Calculated properties

| Crystal | Symmetry | Case | measured | Theory | Volume [A^3/atom] |
|---|---|---|---|---|---|
| VWO4 | Pbcn | - | - | r2SCAN+U | 11 |
| HfRh2Pd | P4/mmm, tetragonal | - | - | DFT (r2SCAN) | 15 |
| Ta3NbIr8 | P1, triclinic | - | - | DFT (r2SCAN) | 15 |
| Nb4W3Rh | Pmmm | - | - | DFT (r2SCAN) | 17 |
| Sr5Sn2Te2 | Cmce, orthorhombic | - | - | r2SCAN+rVV10 | 35 |
| rhombohedral graphite (carbon) | R-3m, rhombohedral | +1% uniaxial strain along [11-20] | unstrained C (R-3m): volume = 8.74 Å³/atom (diffraction) | SCAN+rVV10 | 9 |
| Cu2NiIn | Cmcm, orthorhombic | - | - | DFT (r2SCAN) | 13 |
| Lu2Sc2S4BrCl3 | Fmm2, orthorhombic | - | - | PET-OMAD-S+D3(BJ) (machine-learned potential) | 23 |